First-principles data

LaYPt4Ni6 (space group Immm)
functional: DFT-PBEsol
V/N: 15.4 Å3/atom

MnVB6 (space group Cm, No. 8)
functional: MACE-MPA-0 (machine-learned potential)
V/N: 7.5 Å3/atom

K2IrOs3O12 (space group C2, No. 5)
functional: DFT-r2SCAN
EFG tensor eigenvalue Vzz for K: -0.47 ×10²¹ V/m²
potassium electric field gradient (EFG) asymmetry parameter: 0.93
magnitude of CQ(K): 0.686 MHz
maximum potassium nuclear quadrupole resonance (NQR) frequency: 0.389 MHz

Ba2Ag2O5 (1 1 0) surface (space group Pna2_1, No. 33)
functional: r2SCAN+U+rVV10
remark: perhaps lowered by a distortion
surface energy: 0.71 J/m2

TlNbB2O6 (space group Pna2_1, No. 33)
functional: DFT-r2SCAN
G: 26 GPa
modulus of elasticity in tension: 64 GPa

Ag5(BF4)F4 (space group I-4, No. 82)
functional: DFT-r2SCAN
conduction-band effective mass: 0.53 m0

AgAlSe2 (space group P3m1)
functional: DFT-HSE06
theoretical lowest direct bandgap: 2.005 eV
expt.: AgAlSe2 (I-42d): band gap = 2.55 eV

C14H24Pb2 (space group C2/m, No. 12)
functional: HSE06+D3
calculated density: 2.263 g/cc
average nearest-neighbor distance: 1.148 Å
length of lattice vector a: 14.63 Å
b-axis lattice constant: 10.99 Å
c-axis length: 5.826 Å
angle β between the conventional lattice vectors a and c: 108.1 °